First-principles data

r2SCAN+rVV10 run on monoclinic C18H16N2S2 in P2_1/c, #14 finished: mean atomic volume = 9.6 Å3/atom
r2SCAN run on tetragonal RhLaC2 in P4_1, #76 finished: mean atomic volume = 15.2 Å3/atom
r2SCAN+rVV10 run on GeSb2Se5 in P21/c, no spin finished: mean atomic volume = 28.3 Å3/atom
PBEsol run on orthorhombic Ga3In2P5 in Imm2, #44, -1.6% (100) biaxial strain finished: mean atomic volume = 21.6 Å3/atom
r2SCAN run on Ba2GeNAs in P21/m finished: mean atomic volume = 27.0 Å3/atom
r2SCAN run on Ti3Cu5 in Fmmm finished: mean atomic volume = 13.5 Å3/atom
r2SCAN+SOC run on VPt4Si5 in P3m1, +0.8% biaxial strain in the (0001) plane finished: mean atomic volume = 16.2 Å3/atom
r2SCAN+U run on tetragonal MnMgLa2Sr2O8 in P4/mmm, #123 finished: mean atomic volume = 13.1 Å3/atom
r2SCAN+rVV10 run on monoclinic CsSbSe2 in P2_1/c, #14 finished: mean atomic volume = 35.2 Å3/atom; vs expt.: volume = 35.65 Å³/atom (diffraction)
MACE-MPA-0 (machine-learned potential) run on triclinic Ni2Sr2SbAsN in P1, #1 finished: mean atomic volume = 20.5 Å3/atom
r2SCAN run on tetragonal Th4Ca2P5 in I4/mmm, #139 finished: mean atomic volume = 24.9 Å3/atom
r2SCAN run on tetragonal Rh6FeTa in P4/mmm, #123 finished: mean atomic volume = 14.0 Å3/atom
r2SCAN run on monoclinic KErN4H8 in C2/c, #15 finished: mean atomic volume = 10.7 Å3/atom
r2SCAN+rVV10 run on Cu2SiSe3 in Cc finished: mean atomic volume = 20.4 Å3/atom
r2SCAN run on tetragonal MnZnCu2S4 in I-42m, #121 finished: mean atomic volume = 18.6 Å3/atom
optB86b-vdW run on NaN3 in R-3m finished: mean atomic volume = 14.4 Å3/atom
r2SCAN+rVV10 run on La7SbP5 in Cmcm finished: mean atomic volume = 29.6 Å3/atom
mBEEF run on AgCuCdSiTe4 in I-4, +2% biaxial strain in the (110) plane finished: mean atomic volume = 30.2 Å3/atom
optPBE-vdW run on rhombohedral COS in R3m, #160, pressurized to 8 GPa finished: mean atomic volume = 14.9 Å3/atom
vdW-DF3-opt1 run on B1 ZrN, uniaxial strain ∥ [111]: -3% finished: mean atomic volume = 11.8 Å3/atom; vs expt.: unstrained ZrN (Fm-3m): volume = 11.99 Å³/atom (diffraction)
PBEsol run on orthorhombic Cr2NbC2N in Amm2, #38 finished: mean atomic volume = 9.0 Å3/atom
HSE06 run on tetragonal BeGeAs2 in I-42d, #122 finished: mean atomic volume = 19.7 Å3/atom
r2SCAN+rVV10 run on C12H14ClN5O4 in P-1 finished: mean atomic volume = 9.1 Å3/atom
PET-OMAD-S (machine-learned potential) run on Al6N5As in R3 finished: mean atomic volume = 12.1 Å3/atom
LDA run on tetragonal SnGe3 in P-4m2, #115, +0.5% (001) biaxial strain finished: mean atomic volume = 25.7 Å3/atom
r2SCAN run on tetragonal CoMnY2Si2 in P-4m2, #115 finished: mean atomic volume = 18.4 Å3/atom
CHGNet 0.3.0 (machine-learned potential) run on monoclinic PtSi in C2/m, #12 (remark: doubtful: it relaxed to a cell whose proportions differ from the given one's by over 8%) finished: mean atomic volume = 16.5 Å3/atom; vs expt.: PtSi (Pnma): volume = 14.79 Å³/atom (diffraction)
r2SCAN run on NbTc2Sb in Fm-3m finished: mean atomic volume = 16.2 Å3/atom
HSE06 run on hexagonal In2NiIrMg4 in P-6m2, #187 finished: mean atomic volume = 18.9 Å3/atom
HSE06 run on orthorhombic Al4Zn2Pr2SiGe in Amm2, #38 finished: mean atomic volume = 19.2 Å3/atom
HSE06 run on monoclinic Ga2Cu2Te3S in C2, #5 finished: mean atomic volume = 25.2 Å3/atom
r2SCAN+rVV10 run on rhombohedral SnCdRb2Cl6 in R-3, #148 finished: mean atomic volume = 29.7 Å3/atom